Simulation summary

Formula, Space group, Case, Method, Volume per atom [A^3/atom], lab value
triclinic CuFe(PO4)2, P1, -, r2SCAN+U, 11.8, -
orthorhombic CdZnSSe, Pmm2, +1.2% (001) biaxial strain, MACE-MPA-0 (machine-learned potential), 25.1, -
hexagonal holmium manganite, P63cm, -, r2SCANh, 12.1, volume 12.43 Å³/atom (diffraction)
hexagonal intermetallic La3In, P63/mmc, -, r²SCAN, 33.0, La3In (Pm-3m): volume 32.88 Å³/atom (diffraction)
Ni2Rh2O5, C2/m, -, r2SCAN+U, 10.4, -
tetragonal intermetallic Ba2Pd4AgGa3, P-4m2, -, r²SCAN, 21.6, -
rhombohedral strontium gallium oxide (Sr3Ga2O6), R-3, -, r2SCANh, 16.1, -
orthorhombic scandium cobalt hydride (ScCoH3), Cmcm, -, LDA, 7.3, -
monoclinic barium copper antimonide (Ba3Cu4Sb4), C2/m, pressure: 8 GPa, MACE-MPA-0 (machine-learned potential), 23.9, -
tetragonal intermetallic HfTiRhCu3, P4mm, -, GGA-PBEsol, 14.2, -
tetragonal silver indium bismuth selenide (AgIn2BiSe2), I-4m2, -, r²SCAN, 31.4, -
HfTi3N, Pmn21, -, r²SCAN, 15.6, -
tetragonal sodium zinc tin selenide (Na2ZnSnSe4), I-42m, "100% unlike-species pairs, I-42m ordering", r²SCAN, 24.3, -
hexagonal yttrium boride (YB), P63/mmc, -, LDA, 16.2, -
trigonal lead cadmium tin telluride (Pb2Cd3SnTe6), P3m1, -, MS-PBEl, 30.6, -
Mn2Fe4CoNi5, Pmm2, -1% uniaxial strain along [010], MEAM (force field), 11.5, -